DFT results

vdW-DF2 predicts that L12 Cu3Au (Pm-3m) has a B0 of 97 GPa. In the lab, Cu3Au (Pm-3m) shows a bulk modulus of 152 GPa.